DFT results

triclinic Na₆HfF₁₂ in P1̄, #2 / DFT-r2SCAN / energy above hull: 58 meV/atom / cohesive energy: 4.16 eV/atom / density: 3.43 g/cm³ / formation energy with spin-orbit coupling: -2.931 eV/atom
InSe in C2/m / r2SCAN+rVV10 / energy above hull: 36 meV/atom / cohesive energy: 3.29 eV/atom / density: 5.41 g/cm³; vs observed: InSe (phase not stated): density 5.55 g/cm³
monoclinic SrNp₂S₅ in P2₁/c, #14 / DFT-r2SCAN / energy above hull: 0.0 meV/atom / cohesive energy: 5.21 eV/atom / density: 6.56 g/cm³ / formation energy with spin-orbit coupling: -2.040 eV/atom
monoclinic La₃SbO₃ in C2/m, #12 / DFT-r2SCAN / energy above hull: 0.0 meV/atom / cohesive energy: 6.35 eV/atom / density: 6.26 g/cm³ / formation energy with spin-orbit coupling: -3.090 eV/atom
TlCeS2 in R-3m / r2SCAN+rVV10 / energy above hull: 0.0 meV/atom / cohesive energy: 4.89 eV/atom / density: 6.03 g/cm³ / formation energy with spin-orbit coupling: -1.636 eV/atom
triclinic Ag₂Cu₃Cl₈ in P1̄, #2 / DFT-r2SCAN / energy above hull: 27 meV/atom / cohesive energy: 2.83 eV/atom / density: 3.94 g/cm³
monoclinic Na₃TbAc₂S₆ in C2/m, #12 / r2SCAN+rVV10 (remark: 4f levels left out) / energy above hull: 24 meV/atom / density: 4.73 g/cm³ / formation energy with spin-orbit coupling: -2.088 eV/atom
NaHg(SO4)F in C2/c / DFT-r2SCAN / energy above hull: 30 meV/atom / cohesive energy: 3.65 eV/atom / density: 5.05 g/cm³ / formation energy with spin-orbit coupling: -1.555 eV/atom
TiAt2Br in Amm2 / r2SCAN+rVV10 / energy above hull: 23 meV/atom / density: 6.39 g/cm³ / formation energy with spin-orbit coupling: -0.834 eV/atom
C14H12BrN5O2 in P-1 / r2SCAN+rVV10 / energy above hull: 229 meV/atom / cohesive energy: 5.06 eV/atom / density: 1.75 g/cm³
Sr2Ca6Mn7TiO24 in P1 / r2SCAN+U / energy above hull: 27 meV/atom / density: 4.82 g/cm³
monoclinic Sr₃La₂UN₆ in C2/m, #12 / DFT-r2SCAN / energy above hull: 0.0 meV/atom / cohesive energy: 5.34 eV/atom / density: 6.74 g/cm³ / formation energy with spin-orbit coupling: -1.409 eV/atom
Fr2ZnTiS4 in Fddd / r2SCAN+rVV10 / energy above hull: 0.0 meV/atom / density: 4.52 g/cm³ / formation energy with spin-orbit coupling: -1.460 eV/atom
alpha-BaAlF₅ / DFT-r2SCAN / energy above hull: 0.0 meV/atom / cohesive energy: 5.50 eV/atom / density: 4.59 g/cm³; vs observed: density 4.53 g/cm³ (α, orthorhombic, powder)
monoclinic ZnIn₂Cl₂F₂ in C2/m, #12 / r2SCAN+rVV10 / energy above hull: 16 meV/atom / cohesive energy: 3.31 eV/atom / density: 4.58 g/cm³
orthorhombic RbSb in P2₁2₁2₁, #19 / r2SCAN+rVV10 / energy above hull: 0.0 meV/atom / cohesive energy: 2.38 eV/atom / density: 4.11 g/cm³ / formation energy with spin-orbit coupling: -0.569 eV/atom; vs observed: density 4.08 g/cm³ (X-ray), formation enthalpy -100 kJ/mol (298.15 K, National Bureau of Standards selected value)
Rb2SrPbF6 in Fm-3m / DFT-r2SCAN / energy above hull: 79 meV/atom / cohesive energy: 4.26 eV/atom / density: 4.46 g/cm³ / formation energy with spin-orbit coupling: -3.087 eV/atom
Na2FeAtO6 in P21/c / r2SCAN+U / energy above hull: 66 meV/atom / density: 5.80 g/cm³ / formation energy with spin-orbit coupling: -1.094 eV/atom
monoclinic Ag₂HfF₇ in C2/c, #15 / DFT-r2SCAN / energy above hull: 18 meV/atom / cohesive energy: 4.50 eV/atom / density: 7.35 g/cm³ / formation energy with spin-orbit coupling: -2.669 eV/atom
monoclinic Cs₃TlNp₂Se₆ in C2/m, #12 / r2SCAN+rVV10 / energy above hull: 15 meV/atom / cohesive energy: 4.03 eV/atom / density: 6.25 g/cm³ / formation energy with spin-orbit coupling: -1.451 eV/atom
orthorhombic TlBaTaS₄ in Pnma, #62 / r2SCAN+rVV10 / energy above hull: 0.0 meV/atom / cohesive energy: 5.04 eV/atom / density: 5.40 g/cm³ / formation energy with spin-orbit coupling: -1.410 eV/atom
monoclinic Ba₅Zr₂N₆ in C2/c, #15 / DFT-r2SCAN / energy above hull: 91 meV/atom / cohesive energy: 4.96 eV/atom / density: 5.15 g/cm³
monoclinic C₇H₆ClNO in P2₁/c, #14 / r2SCAN+rVV10 / energy above hull: 399 meV/atom / cohesive energy: 4.87 eV/atom / density: 1.58 g/cm³
Ac6OsO12 in R-3 / DFT-r2SCAN / energy above hull: 12 meV/atom / cohesive energy: 6.47 eV/atom / density: 8.66 g/cm³ / formation energy with spin-orbit coupling: -3.135 eV/atom